First-principles data

(201)-oriented Y2BaTe4 surface (#62) by r²SCAN (remark: may be polar) → surface formation energy 0.58 J m⁻²
Ag2CuCa6 (#71) by r²SCAN → volume 30.6 Å3/atom
Ruddlesden-Popper SnBa2O4 (#139), hole self-trapping by r²SCAN → energy gain upon self-trapping 0.44 eV, trap level above the valence band edge 1.43 eV, lattice distortion energy 0.99 eV
CaC2-III (#12) by r2SCAN+rVV10 → volume 16.0 Å3/atom [observed: CaC2 (P-1): volume = 16.32 Å³/atom (diffraction)]